1. BaMgS2 [Pnma]: HSE06 hybrid DFT high-frequency dielectric constant 4.34, optical index n 2.08, double refraction 0.022, reflectivity below the band gap 0.124, electronic contribution to the polarizability 13.1 Å³ per formula unit
2. Ag6Zn2Al3 [R-3m]: r2SCAN meta-GGA hyperbolic bandwidth 0.00 eV, average interband ε₂ between 800 and 2500 nm 64
3. Ca4Mg3H14 [P-62m]: r2SCAN meta-GGA cell volume per atom 10.9 Å³/atom
4. dolerophanite (Cu2O(SO4)): BEEF-vdW (remark: in its own antiferromagnetic order) magnetic moment 0.00 Bohr magnetons per atom [experimental value: CuS0.5O2.5 (alloy, C2/m): saturation moment per atom = 0.0575 μB (along b, 1.5 K, neutron diffraction)]
5. Ba3Ti2MoO9 [C2/m]: r2SCAN+U shifted to the HSE06 gap calculated absorption threshold measured from the band-gap energy 1.38 eV, E_onset (direct absorption, α = 10/μm) 2.22 eV, linear absorption coefficient (direct transitions, 589 nm) 0.26 per μm, ideal PCE at 0.5 μm absorber thickness (direct transitions only) 5.8 %
6. hR24-WB3: r2SCAN meta-GGA surface energy of the most stable facet and termination 2.89 J/m², work function ϕ of the energetically favoured termination of the easiest-to-form crystal face 6.00 eV
7. RbMg(CO3)F [P-62m], (11-20) slab, top layer 2 Rb, then 2 O, from the bulk band edges: r2SCAN meta-GGA VBM depth below vacuum 4.45 eV
8. orthorhombic NiSi(011)/orthorhombic Ni3B(001): r2SCAN+rVV10 work of separation (WoS) 4.85 J/m², shortest film–substrate distance 2.21 Å, contact potential -0.0661 eV
9. ZrPtZn [P-62m]: DFT (PBEsol) lowest q = 0 optical phonon frequency ν_opt (minus sign if imaginary) 90.39 cm⁻¹
10. cubic TaC(100)/tetragonal ScPO4(110): r2SCAN+rVV10 shortest film–substrate distance 2.21 Å, interface dipole barrier -0.51 eV
11. AgP3Se6 [C2]: r2SCAN and r2SCAN+rVV10 static dielectric constant ε0 41.1
12. AuSn2Bi [P4/mmm]: PET-OMat-S (machine-learned potential) bulk modulus 55 GPa